Computed values

GW (G0W0@r²SCAN) run on alpha-O4Sr2V [I4/mmm] finished: computed band gap = 1.36 eV [experiment: O4Sr2V (I4/mmm): band gap 0.2 eV (film, optical conductivity)]
r²SCAN+rVV10 run on C5H8N4O6 [P-1] finished: electrons per atom (filled shells, C 2p) = 2.2, band centre from the valence band top (filled shells, C 2p) = -5.57 eV, electrons per atom (filled shells, H 1s) = 0.5, band centre from the valence band top (filled shells, H 1s) = -7.01 eV, electrons per atom (filled shells, O 2p) = 4.6, band centre from the valence band top (filled shells, O 2p) = -3.39 eV
r²SCAN+rVV10 run on Br6ErKSn [P312] (remark: 4f levels left out) finished: energy above hull = 25 meV/atom, density = 4.15 g/cm³, formation energy with spin-orbit coupling = -1.649 eV/atom
r2SCAN run on S24V13 [C2/m] finished: bulk modulus = 20 GPa
r²SCAN+rVV10 run on Eu3InP3 [Pnma] finished: interband ε2 (3 eV) = 9.9, interband ε2 (5 eV) = 10
r²SCAN shifted to the HSE06 gap run on LiPdRhO4 [Imma] finished: computed onset above band gap = 0.20 eV, onset of direct absorption at 10 per μm = 2.15 eV, direct absorption at 589 nm = 6.0 per μm, efficiency of an ideal solar cell 0.5 μm thick by direct absorption = 23.8 %
r2SCAN run on double perovskite DyO6SbSr2 finished: electron Frohlich coupling = 2.10, electron polaron binding = 129 meV, electron polaron mass = 0.63 m_e, mean longitudinal polar phonon = 60 meV
r2SCAN run on Y2PtAl [P21/m] finished: reflectance (450 nm) = 38 %, reflectance (550 nm) = 55 %, reflectance (633 nm) = 58 %, reflectance (650 nm) = 59 %